First-principles data

r²SCAN+U run on rhombohedral Ni2HfGeO6 (space group R3, no. 146) finished: dE_g/dP = 5.5 meV/GPa, computed volumetric deformation potential of the energy gap = -1.19 eV, computed aV (lowest direct gap) = -1.10 eV, relative change in magnetic moment per unit volumetric strain, (dM/M)/(dV/V) = 0.09, B = 216 GPa
r²SCAN run on hexagonal Li3Sr2C6O6N6F (space group P6_3/m, no. 176) finished: dE_g/dP = -34.3 meV/GPa, computed volumetric deformation potential of the energy gap = 2.36 eV, computed aV (lowest direct gap) = 2.36 eV, B = 68.9 GPa
r²SCAN run on orthorhombic Ag3NbS4 (space group Pmn2_1, no. 31) finished: dE_g/dP = -37.8 meV/GPa, computed volumetric deformation potential of the energy gap = 1.93 eV, computed aV (lowest direct gap) = 2.20 eV, B = 51.1 GPa
r²SCAN+rVV10 run on orthorhombic Cd4SeS3 (space group Pmn2_1, no. 31) finished: dE_g/dP = 38.8 meV/GPa, computed volumetric deformation potential of the energy gap = -2.35 eV, computed aV (lowest direct gap) = -2.35 eV, B = 60.6 GPa
r²SCAN+rVV10 run on triclinic C18H20CuN4O6 (space group P-1, no. 2) finished: dE_g/dP = -29.3 meV/GPa, computed volumetric deformation potential of the energy gap = 0.30 eV, computed aV (lowest direct gap) = 0.48 eV, B = 10.2 GPa
r²SCAN run on cubic MgZn3S4 (space group P-43m, no. 215) finished: dE_g/dP = 62.1 meV/GPa, computed volumetric deformation potential of the energy gap = -4.54 eV, computed aV (lowest direct gap) = -4.54 eV, B = 73.2 GPa
r²SCAN run on AuRhTeO6 (space group P-31c) finished: dE_g/dP = 17.1 meV/GPa, computed volumetric deformation potential of the energy gap = -2.23 eV, computed aV (lowest direct gap) = -2.23 eV, relative change in magnetic moment per unit volumetric strain, (dM/M)/(dV/V) = -1.53, B = 130 GPa
r²SCAN+rVV10 run on hexagonal TiS2 (space group P6_3mc, no. 186) finished: dE_g/dP = -42.6 meV/GPa, computed volumetric deformation potential of the energy gap = 1.35 eV, computed aV (lowest direct gap) = 0.63 eV, B = 31.6 GPa; vs observed: TiS2 (P-3m1): bulk modulus 45.9 GPa (by x-ray diffraction under pressure)
r²SCAN+U+rVV10 run on monoclinic WTeBr9 (space group P2_1/m, no. 11) finished: dE_g/dP = -102 meV/GPa, computed volumetric deformation potential of the energy gap = 1.20 eV, computed aV (lowest direct gap) = 1.16 eV, relative change in magnetic moment per unit volumetric strain, (dM/M)/(dV/V) = -0.17, B = 11.8 GPa
r²SCAN+rVV10 run on monoclinic C10H16N2O4 (space group P2_1, no. 4) finished: dE_g/dP = -194 meV/GPa, computed volumetric deformation potential of the energy gap = 2.29 eV, computed aV (lowest direct gap) = 1.75 eV, B = 11.8 GPa
r²SCAN run on BaAuScSe2S (space group Cmcm) finished: dE_g/dP = -21.8 meV/GPa, computed volumetric deformation potential of the energy gap = 1.25 eV, computed aV (lowest direct gap) = 1.01 eV, B = 57.5 GPa
r²SCAN+rVV10 run on triclinic C10H7BrN2O2 (space group P-1, no. 2) finished: dE_g/dP = -69.5 meV/GPa, computed volumetric deformation potential of the energy gap = 0.78 eV, computed aV (lowest direct gap) = 0.63 eV, B = 11.2 GPa
r²SCAN+rVV10 run on C9H4Cl3IO (space group P-1) finished: dE_g/dP = -105 meV/GPa, computed volumetric deformation potential of the energy gap = 1.11 eV, computed aV (lowest direct gap) = 1.04 eV, B = 10.5 GPa
r²SCAN run on tetragonal CdZnGe2P4 (space group I-4, no. 82) finished: dE_g/dP = 33.0 meV/GPa, computed volumetric deformation potential of the energy gap = -2.60 eV, computed aV (lowest direct gap) = -5.62 eV, B = 78.7 GPa
r²SCAN+U+rVV10 run on monoclinic V6O5F19 (space group Cm, no. 8) finished: dE_g/dP = -11.7 meV/GPa, computed volumetric deformation potential of the energy gap = 0.30 eV, computed aV (lowest direct gap) = 0.30 eV, B = 25.7 GPa
r²SCAN+U run on monoclinic LiCoF4 (space group P2_1/c, no. 14) finished: dE_g/dP = -1.5 meV/GPa, computed volumetric deformation potential of the energy gap = 0.10 eV, computed aV (lowest direct gap) = 0.06 eV, relative change in magnetic moment per unit volumetric strain, (dM/M)/(dV/V) = 0.03, B = 68.3 GPa
r²SCAN run on monoclinic CaSn(PO4)2 (space group C2/c, no. 15) finished: dE_g/dP = 69.8 meV/GPa, computed volumetric deformation potential of the energy gap = -4.88 eV, computed aV (lowest direct gap) = -4.86 eV, B = 69.8 GPa
r²SCAN+rVV10 run on Y3GaSe6 (space group Cmc21) finished: dE_g/dP = -19.9 meV/GPa, computed volumetric deformation potential of the energy gap = 1.18 eV, computed aV (lowest direct gap) = 2.02 eV, B = 59.6 GPa
r²SCAN run on tetragonal CoGaAlS4 (space group P4_122, no. 91) finished: dE_g/dP = -29.9 meV/GPa, computed volumetric deformation potential of the energy gap = 2.83 eV, computed aV (lowest direct gap) = 2.87 eV, relative change in magnetic moment per unit volumetric strain, (dM/M)/(dV/V) = 0.19, B = 94.6 GPa
r²SCAN+U run on Ag5Co2F12 (space group C2/m) finished: dE_g/dP = -84.9 meV/GPa, computed volumetric deformation potential of the energy gap = 4.20 eV, computed aV (lowest direct gap) = 4.29 eV, relative change in magnetic moment per unit volumetric strain, (dM/M)/(dV/V) = 0.28, B = 49.5 GPa
r²SCAN run on orthorhombic Ti3Sn7O20 (space group Cmmm, no. 65) finished: dE_g/dP = 15.5 meV/GPa, computed volumetric deformation potential of the energy gap = -3.28 eV, computed aV (lowest direct gap) = -3.28 eV, B = 212 GPa
r²SCAN+rVV10 run on triclinic SrAs2S4 (space group P1, no. 1) finished: dE_g/dP = -66.7 meV/GPa, computed volumetric deformation potential of the energy gap = 1.64 eV, computed aV (lowest direct gap) = 1.33 eV, B = 24.6 GPa
r²SCAN run on monoclinic RbLiSO4 (space group P2_1/c, no. 14) finished: dE_g/dP = 153 meV/GPa, computed volumetric deformation potential of the energy gap = -5.22 eV, computed aV (lowest direct gap) = -5.08 eV, B = 34.2 GPa
r²SCAN+U+rVV10 run on orthorhombic MnSO3·3H2O (space group P2_12_12_1, no. 19) finished: dE_g/dP = 34.2 meV/GPa, computed volumetric deformation potential of the energy gap = -1.62 eV, computed aV (lowest direct gap) = -1.60 eV, relative change in magnetic moment per unit volumetric strain, (dM/M)/(dV/V) = 0.01, B = 47.5 GPa